First-principles data

HSE gives Cl₆CsV [F4̄3m] an E_f of -1.36 eV/atom.
r2SCAN+rVV10 gives C12H8FeN10 [C2/m] an energy spacing of the two uppermost valence bands of 0.18 eV.
r²SCAN predicts that BaCu₂O₆Sr₃ [C2] has a cell volume per atom of 15.2 A^3/atom.
GFN1-xTB (tight binding) predicts that AlAsGa₄P₄ [Imm2] has a lowest zone-center optical phonon frequency (negative if imaginary) of 59.88 1/cm.
SOGGA predicts that GaMn [P2₁3] has a cell volume per atom of 12.9 A^3/atom.
r²SCAN predicts that AsBa₂Ge₃Pd₄ [P4̄m2] has a DOS at EF of 0.48 per eV per atom.
r²SCAN gives silicon diselenide (SiSe₂) [I4̄2d] (+2.4% biaxial strain in the (001) plane) (remark: without LO-TO splitting) a top zone-centre optical mode of 448 1/cm. Experiment gives unstrained SiSe2 (bulk chain structure of edge-sharing tetrahedra, Ibam) a highest zone-centre phonon of 515 cm⁻¹ (Raman).
r2SCAN+rVV10 gives Ga₈Ge₁₄Te₇₈ glass (remark: a learned potential made the glass) a mass per unit volume of 5.45 g/cm^3.